Simulation summary

Y3Pd2 (P4/mbm) by DFT-r2SCAN => avg. Bader charge (Y) 1.34 e, avg. Bader charge (Pd) -2.02 e
monoclinic KTlMnBr4 (P21/m) by r2SCAN+U+rVV10 => magnitude of ms(Mn) with SOC 4.39 μ_B
Rb2B4O7 (P-1) by DFT-r2SCAN => electron band mass 0.60 m_e
rhombohedral BaSrPtGa (R3m) by r2SCAN+rVV10 => calculated band gap including spin-orbit coupling 0.00 eV
monoclinic LuBi3O6 (010) (Pc) by DFT-r2SCAN => γ_surf 0.40 J m-2
tetragonal ZrMn4Si2 (P42/mnm) by DFT-r2SCAN => absorptive part ε2 of the interband dielectric function averaged from 800 to 2500 nm 37
trigonal YZrSbO6 (P-31c) by DFT-PBEsol => electron band mass 0.63 m_e
monoclinic ordered CdIn3SnAs0.5P4.5 (40-1) (C2) by r2SCAN+rVV10 => γ_surf 0.89 J m-2
Ba2OTe (Cmcm) by r2SCAN+rVV10 => per-axis rms displacement of Ba atoms from equilibrium at 298 K 0.121 Å, per-axis rms displacement of O atoms from equilibrium at 298 K 0.115 Å, per-axis rms displacement of Te atoms from equilibrium at 298 K 0.120 Å
cubic Er5Mg24 (100) (I-43m), terminated by Er over 2 Mg and, on the other side, terminated by 2 Mg over 4 Mg by DFT-r2SCAN => average surface formation energy 0.90 J m-2, mean direction-averaged surface stress (tensile positive) 0.4 N/m
orthorhombic La4YSc (Cmmm) by DFT-r2SCAN => Bader volume averaged over La sites 36.1 Å³, Bader volume averaged over Y sites 32.4 Å³, Bader volume averaged over Sc sites 33.8 Å³
orthorhombic Ba2CdS3 (Pnma) by DFT-r2SCAN => a 8.985 Å, length of lattice vector b 4.367 Å, unit cell dimension c 17.38 Å, mass per unit volume 4.707 g/cm3, average nearest-neighbor distance 2.757 Å, smallest first-neighbour distance of cadmium 2.532 Å; vs experiment: a = 8.915, b = 4.336, c = 17.244 Å (diffraction, on the paper's own axes)
triclinic C18H13NO4 (P-1) by r2SCAN+rVV10 => N-site Vzz -6.33 ×10²¹ V/m², EFG asymmetry parameter η at the N site 0.11, unsigned quadrupole coupling constant (QCC) of N 3.13 MHz, highest nuclear quadrupole resonance frequency of nitrogen 2.43 MHz
orthorhombic HfRhAs (Pnma), silicon dopant on an arsenic site, 1 in every 8 substituted by DFT-PBEsol => mean density of states in a window of roughly ±0.4 eV centred on EF 0.357 states/eV per atom
MnNi2Rh3 (Cmmm) by DFT-r2SCAN => Mn-site Vzz 0.69 ×10²¹ V/m², EFG asymmetry parameter η at the Mn site 0.05, unsigned quadrupole coupling constant (QCC) of Mn 5.53 MHz, highest nuclear quadrupole resonance frequency of manganese 1.66 MHz, Ni-site Vzz 0.50 ×10²¹ V/m², EFG asymmetry parameter η at the Ni site 0.16
tetragonal La6Co13Tl (I4/mcm) by DFT-r2SCAN => La 5d projected DOS at the Fermi level (states/eV per La atom) 0.55, La 4f projected DOS at the Fermi level (states/eV per La atom) 0.064, Co 3d projected DOS at the Fermi level (states/eV per Co atom) 0.59, Tl 6s projected DOS at the Fermi level (states/eV per Tl atom) 0.011, Tl 6p projected DOS at the Fermi level (states/eV per Tl atom) 0.53
tetragonal In2TeS4 (I-4) by r2SCAN+rVV10 => total magnetic moment per atom 0.00 μB per atom
monoclinic MnV3O8 (C2) by r2SCAN+U => Bader volume averaged over Mn sites 12.9 Å³, Bader volume averaged over V sites 8.1 Å³, Bader volume averaged over O sites 19.4 Å³
orthorhombic TiCrSb (Pnma) by DFT-r2SCAN (remark: doubtful) => min. optical phonon freq. at Γ (imag. as negative) 57.17 cm⁻¹
tetragonal Na3H2At (I4/mmm) by DFT-PBEsol => static dielectric constant κ 10.4
Fr4I3Cl (Cmmm) by r2SCAN+rVV10 => calculated min. direct gap 3.94 eV, calculated band gap including spin-orbit coupling 3.67 eV, calculated smallest direct gap including spin–orbit coupling (SOC) 3.67 eV
orthorhombic NiSO4 (Cmcm), transition: Néel by HSE06 fit to orders => mean-field Néel temperature T_N from HSE06 energy mapping 32 K, Weiss temperature θ from exchange constants fitted to HSE06 spin-configuration energies -33 K, magnon bandwidth W from a fit to HSE06 energies of magnetic configurations 13 meV, HSE06 magnon velocity vm by the energy-mapping method 5.0 km/s; vs experiment: Curie-Weiss temperature = -82 K (orthorhombic)
monoclinic K3LiNiO4 (C2/c) by r2SCAN+U => heat of formation -1.37 eV/atom
amorphous HfAlSiON (17.6 at.% Hf, 13.2 at.% Al, 5.9 at.% Si, 56.3 at.% O and 7 at.% N) by DFT-r2SCAN (remark: a learned potential made the glass) => εs 13.639
trigonal NaSr2CdSnBi (11-20) (P3m1) by r2SCAN+rVV10 => VBM depth below vacuum 3.13 eV
hexagonal Fe2P (P-62m) by DFT-r2SCAN => total magnetic moment per atom 1.05 μB per atom; vs experiment: saturation moment per atom = 0.98 μB (single crystal, 4.2 K, magnetization along the principal axes)
monoclinic Ca2Cu2In (C2/c) by DFT-r2SCAN => Cu–Cu nearest-neighbor distance 2.45 Å, distance between the nearest copper and indium atoms 2.73 Å, distance between the nearest calcium and copper atoms 3.08 Å
tetragonal Ti2CoIr (P4/mmm) by DFT-r2SCAN => total magnetic moment per atom 0.00 μB per atom
tetragonal Ba2ZnIn4Al3 (P-4m2) by DFT-r2SCAN => Ba 5d projected DOS at the Fermi level (states/eV per Ba atom) 0.29, Zn 3d projected DOS at the Fermi level (states/eV per Zn atom) 0.008, In 5s projected DOS at the Fermi level (states/eV per In atom) 0.051, In 5p projected DOS at the Fermi level (states/eV per In atom) 0.30, Al 3p projected DOS at the Fermi level (states/eV per Al atom) 0.24
ScNi4Al3 (R-3m) by DFT-r2SCAN => Sc-site Vzz -0.59 ×10²¹ V/m², EFG asymmetry parameter η at the Sc site 0.00, unsigned quadrupole coupling constant (QCC) of Sc 3.12 MHz, highest nuclear quadrupole resonance frequency of scandium 0.668 MHz
hexagonal BeO (P63/m), T/K = 600 by DFT-r2SCAN => phonon frequency below which 50% of the heat is carried 162 cm⁻¹, phonon frequency below which 90% of the heat is carried 449 cm⁻¹
orthorhombic ScTi2 (Cmcm) by DFT-r2SCAN => unsigned quadrupole coupling constant (QCC) of Ti 4.79 MHz, highest nuclear quadrupole resonance frequency of titanium 0.996 MHz